Formula, Space group, Case, Theory, Remark, Result, measured
RhPt5, C2/m, +2.4% uniaxial strain along [100], HSE, -, softest optical mode frequency at q = 0 (negative if unstable) 79.49 1/cm, -
Zr3SiO8, I-42m, -, r²SCAN, -, first-step mass uptake from ice 2.1 %, -
MgNiGe, I4/mmm, -, r²SCAN, -, CIE 1976 lightness 76; colour parameter a* -3; color parameter b* 7; C* 8, -
Mn2Ir4GaAl, P4/mmm, -, r2SCAN+rVV10, -, ΔE_f -0.62 eV/atom, -
Ti2Ni3Ir3, Pmmm, -, r²SCAN, -, calculated E_g 0.00 eV, -
Co8Pt, I4/mmm, -, r²SCAN, -, density of states N(E) averaged over approximately E_F ± 0.2 eV 0.743 states/eV per atom; spin polarisation of the electronic states near the Fermi level -65.82 %; arithmetic mean of the Voigt and Reuss shear moduli 101.7 GPa; aggregate Young's modulus Y (VRH) 261.2 GPa; C11 364.7 GPa; C12 68.98 GPa, -
TlPb2BrCl4, C2/m, -, r2SCAN+rVV10, -, density-of-states mass of conduction electrons 0.56 m₀; effective DOS N_c (T = 300 K) 1e+19 cm⁻³; energy separation to the next conduction band 0.42 eV; effective hole mass 1.3 m₀; hole DOS mass m_dh 1.4 m₀; N_v at 300 K 4.1e+19 cm⁻³, -
Ba2GeS3F2, Pnma, -, r²SCAN, -, phonon free energy at 50 K 35 meV atom⁻¹; phonon free energy at 100 K 31 meV atom⁻¹; phonon free energy at 200 K 13 meV atom⁻¹; phonon free energy at 298 K -15 meV atom⁻¹; phonon free energy at 600 K -143 meV atom⁻¹; phonon free energy at 1000 K -373 meV atom⁻¹, -
Mg4Rh2In3, C2/m, -, r²SCAN, -, modulus of elasticity in shear 32.5 GPa; tensile modulus 84.4 GPa; Poisson's ratio 0.30; mass per unit volume 6.09 g/cm³; B 64.5 GPa; universal elastic anisotropy (A_U) 1.3, -
Ni3Li3Ga2, Pmmm, -, vdW-DF3-opt1, -, density of states N(E) averaged over approximately E_F ± 0.2 eV 0.393 states/eV per atom, -
Sr2CrTaO6, P4/mbm, "spin-polarized, FM", r²SCAN, -, a 5.574 Å; c lattice constant 7.948 Å; mass per unit volume 6.781 g/cm³; average nearest-neighbor distance ⟨d_NN⟩ 2.096 Å, -
Sr2InBi4, P-4m2, -, r2SCAN+rVV10, -, Sr 4d contribution to N(E_F) in states per eV per Sr atom 0.39; In 5s contribution to N(E_F) in states per eV per In atom 0.007; In 5p contribution to N(E_F) in states per eV per In atom 0.061; Bi 6s contribution to N(E_F) in states per eV per Bi atom 0.017; Bi 6p contribution to N(E_F) in states per eV per Bi atom 0.84, -
Ba2PtGa5, Cmcm, -, r²SCAN, -, Bader partial charge averaged over Ba sites 1.23 e; Bader partial charge averaged over Pt sites -1.27 e; Bader partial charge averaged over Ga sites -0.24 e, -
Sn3GeO8, P-4m2, pressure: 5 GPa, r²SCAN, -, softest optical mode frequency at q = 0 (negative if unstable) 50.50 1/cm; average ε_∞ 3.716; directionally averaged long-wavelength refractive index 1.928; n_e − n_o 0.021, -
molybdenum sulfoselenide (MoSeS), P-3m1, S antisite on the Mo site, r2SCAN+rVV10 with HSE06 band edges, further charges may be stable, ZPL for capture of a valence-band hole (initial charge state -1) 0.70 eV; Franck–Condon shift for hole capture at charge -1 0.04 eV; peak photon energy emitted if hole capture by the -1 charge state is radiative 0.66 eV; emission bandwidth at 300 K for hole capture by a center of charge -1 0.11 eV, -
Ruddlesden-Popper Sr2TiO4, I4/mmm, -, r²SCAN, -, a 3.888 Å; c lattice constant 12.583 Å, "a = 3.884, c = 12.589 Å (295 K, powder XRD)"